We ran PBEsol+DMFT on a (10-10) film of Co3AuSn2 (about 11 Å thick (on the ordered crystal's own axes), with Si for the outermost Sn) and found that its coefficient of the T-linear term in the electronic heat capacity is 53.724 mJ/(mol K²). When La2Ni4P3 in I-4m2 is calculated with PBEsol+DMFT, the coefficient of the T-linear term in the electronic heat capacity is 6.552 mJ/(mol K²). We ran PBEsol+DMFT on FeGe2 in I4/mcm (-0.75% uniaxial strain along [001]) and found that its coefficient of the T-linear term in the electronic heat capacity is 33.03 mJ/(mol K²). When 2H-NbS2 is calculated with PBEsol+DMFT, the coefficient of the T-linear term in the electronic heat capacity is 8.001 mJ/(mol K²). Experiment gives it a Sommerfeld coefficient of 18.39 mJ/(mol K²) (below 10 K, from the heat capacity, on a polycrystal). We ran PBEsol+DMFT on O3VZn in Pnma and found that its coefficient of the T-linear term in the electronic heat capacity is 28.855 mJ/(mol K²). We ran PBEsol+DMFT on TiW2Al5 in P4/mmm (-0.5% uniaxial strain along [110]) and found that its coefficient of the T-linear term in the electronic heat capacity is 10.400 mJ/(mol K²). When C6Ti5V in C2/m (biaxial ε∥ = +0.75%, (100) plane) is calculated with PBEsol+DMFT, the coefficient of the T-linear term in the electronic heat capacity is 8.06 mJ/(mol K²). When a (110)-oriented Heusler InNi2Zr surface in Fm-3m (slab thickness = 4.4 Å) is calculated with PBEsol+DMFT, the coefficient of the T-linear term in the electronic heat capacity is 16.788 mJ/(mol K²).